Simulation summary

compound; symmetry; system; theory; remark; result; observed
WC-type NbN; -; -; PBE+rVV10L; doubtful; Drude plasma energy (along c) 1.349 eV; NbN (Fm-3m): plasma energy 7.17 eV (film, 295 K, Drude-Lorentz fit to published optical spectra)
LiGa; Fd-3m; -3% biaxial strain in the (001) plane; DFT-PBEsol; -; "Drude plasma energy (along c) 3.698 eV; resistivity times mean free path, ρλ (mean over directions) 32.23 10⁻¹⁶ Ω m²; resistivity times mean free path, ρλ (along c) 24.74 10⁻¹⁶ Ω m²; energy relative to the unstrained cell 6.330 meV/atom; mean in-plane stress, positive in tension -2.588 GPa; mean Fermi velocity 5.976 10⁵ m/s"; -